Calculated properties

Within r2SCAN meta-GGA, NaCu$_{2}$(SeO$_{4}$)$_{2}$(OH)$_{2}$ [C2/m] (remark: without LO-TO splitting) is found to have a highest zone-center phonon frequency of 3448 cm-1. RbCaSbCl$_{6}$ [P312] was studied in DFT (PBEsol) (remark: without LO-TO splitting), where its highest zone-center phonon frequency equals 255 cm-1. Cd$_{2}$Al [Cmmm] (on the lattice of Zn2Al) was studied in PET-OMAD-S (machine-learned potential) (remark: without LO-TO splitting), where its highest zone-center phonon frequency equals 333 cm-1. ordered BeSn$_{0.5}$Si$_{0.5}$P$_{2}$ [I$\bar{4}$] (+1% biaxial strain in the (001) plane) was studied in DFT (PBEsol) (remark: without LO-TO splitting), where its highest zone-center phonon frequency equals 609 cm-1. Within r²SCAN+U+rVV10, Bi$_{2}$NiF$_{8}$ [C2/m] (remark: has imaginary modes; without LO-TO splitting) is found to have a highest zone-center phonon frequency of 433 cm-1. Within r2SCAN meta-GGA, ordered Hg$_{0.5}$Cd$_{0.5}$Se$_{0.5}$Te$_{0.5}$ [R3m] (remark: without LO-TO splitting) is found to have a highest zone-center phonon frequency of 173 cm-1. Within r2SCAN meta-GGA, BaCr$_{2}$S$_{4}$ [Pmmn] (remark: without LO-TO splitting) is found to have a highest zone-center phonon frequency of 369 cm-1. cubic Laves phase TiCo$_{2}$ (+2% biaxial strain in the (110) plane) was studied in DFT (PBEsol) (remark: without LO-TO splitting), where its highest zone-center phonon frequency equals 376 cm-1. Within r2SCAN meta-GGA, ordered Mg$_{0.75}$Zn$_{0.25}$Pt [I4/mmm] (remark: without LO-TO splitting) is found to have a highest zone-center phonon frequency of 341 cm-1. Within DFT (PBEsol), Ta$_{3}$Cu$_{2}$ [I4/mmm] (at 4 GPa) (remark: without LO-TO splitting) is found to have a highest zone-center phonon frequency of 213 cm-1. In experiments on unstrained CdO (rocksalt, Fm-3m), the highest zone-centre phonon is 262 cm⁻¹ (infrared measurements). rock salt cadmium(II) oxide (+0.75% uniaxial strain along [001]) was studied in PET-OMAD-S (machine-learned potential) (remark: without LO-TO splitting), where its highest zone-center phonon frequency equals 270 cm-1. ZrNi2Cu [P4/mmm] was studied in DFT (PBEsol) (remark: without LO-TO splitting), where its highest zone-center phonon frequency equals 250 cm-1. YAu$_{2}$Ge$_{2}$ [I4/mmm] was studied in DFT (PBEsol) (remark: without LO-TO splitting), where its highest zone-center phonon frequency equals 288 cm-1. Within r²SCAN+rVV10, PdSe$_{6}$Br$_{2}$ [P$\bar{1}$] (remark: without LO-TO splitting) is found to have a highest zone-center phonon frequency of 275 cm-1. Pt$_{4}$Au [C2/m] was studied in EAM (force field) (remark: without LO-TO splitting), where its highest zone-center phonon frequency equals 155 cm-1. Within r²SCAN+D4, Dy2ScAlTeSe5 [Cm] (remark: without LO-TO splitting) is found to have a highest zone-center phonon frequency of 323 cm-1. LaYOs2Ge2Si4 [Amm2] was studied in SevenNet-l3i5 (machine-learned potential) (remark: without LO-TO splitting), where its highest zone-center phonon frequency equals 482 cm-1. Within HSE06 hybrid DFT, ordered Ti$_{0.5}$Zr$_{0.5}$SnBi [P4mm] (remark: without LO-TO splitting) is found to have a highest zone-center phonon frequency of 222 cm-1. Within DFT (PBEsol), ordered Sc$_{0.25}$In$_{0.5}$Al$_{0.25}$N [Cmmm] (at 1.5 GPa) (remark: without LO-TO splitting) is found to have a highest zone-center phonon frequency of 652 cm-1. Within MACE-MPA-0 (machine-learned potential), NaBaSrO6I [R3] (remark: without LO-TO splitting) is found to have a highest zone-center phonon frequency of 631 cm-1. HfNb$_{3}$N$_{4}$ [Pmmm] was studied in PET-OMAD-S (machine-learned potential) (remark: without LO-TO splitting), where its highest zone-center phonon frequency equals 595 cm-1. Within PET-OMat-S (machine-learned potential), CaCuBiTe$_{3}$ [P2$_{1}$/m] (remark: without LO-TO splitting) is found to have a highest zone-center phonon frequency of 163 cm-1. Within DFT (PBEsol), LiNbF$_{6}$ (lithium hexafluoroniobate) [Fm$\bar{3}$m] (remark: without LO-TO splitting) is found to have a highest zone-center phonon frequency of 687 cm-1. LuGeSi [Cmcm] was studied in DFT (PBEsol) (remark: without LO-TO splitting), where its highest zone-center phonon frequency equals 414 cm-1. Ti$_{2}$SnO$_{6}$ [P$\bar{3}$1m] was studied in r2SCAN meta-GGA (remark: without LO-TO splitting), where its highest zone-center phonon frequency equals 743 cm-1. Within r²SCAN+rVV10, InGa$_{2}$Sb$_{3}$ [Cc] (remark: without LO-TO splitting) is found to have a highest zone-center phonon frequency of 220 cm-1. Measurements on NiTiO3 (R-3) find a highest zone-centre phonon of 705 cm⁻¹ (powder, Raman spectroscopy). Within r²SCAN+U, ilmenite-type nickel titanium oxide (remark: without LO-TO splitting) is found to have a highest zone-center phonon frequency of 706 cm-1. BaWSe$_{4}$ [I4$_{1}$/amd] (-1% biaxial strain in the (001) plane) was studied in DFT (PBEsol) (remark: without LO-TO splitting), where its highest zone-center phonon frequency equals 320 cm-1. Within PET-OMat-S (machine-learned potential), Na2KPS4 [I-42m] (remark: without LO-TO splitting) is found to have a highest zone-center phonon frequency of 516 cm-1. ordered Cd$_{0.2}$Zn$_{0.8}$Se$_{0.2}$Te$_{0.8}$ [Imm2] was studied in SG4 (remark: without LO-TO splitting), where its highest zone-center phonon frequency equals 218 cm-1. TiSiO4 [Cmmm] was studied in DFT (PBEsol) (remark: without LO-TO splitting), where its highest zone-center phonon frequency equals 849 cm-1. Ag$_{2}$HgGeS$_{3}$Te [Cm] was studied in r2SCAN meta-GGA (remark: without LO-TO splitting), where its highest zone-center phonon frequency equals 366 cm-1.